Computed values

According to HSE06, Li₆FeVC₂O₁₄P₂ [Pm] has a theoretical bandgap of 3.36 eV. At the AM05 level, Sn₂InCu₉ [P6̄m2] (in the Ag₉InSn₂ lattice) shows a theoretical bandgap of 0.00 eV. According to HSE06, silver(I) molybdate [Fddd] has a theoretical bandgap of 2.85 eV. When Ag2MoO4 (Fd-3m) is measured, the optical gap is 3.38 eV (the highest of five samples, the lowest being 3.30 eV, at an unstated temperature, by diffuse reflectance, on a powder). According to r2SCAN0, SnAg₂BaS₄ [I222] has a theoretical bandgap of 2.36 eV. When SnAg2BaS4 (I222) is measured, the band gap is 1.88 eV (orthorhombic, single crystal).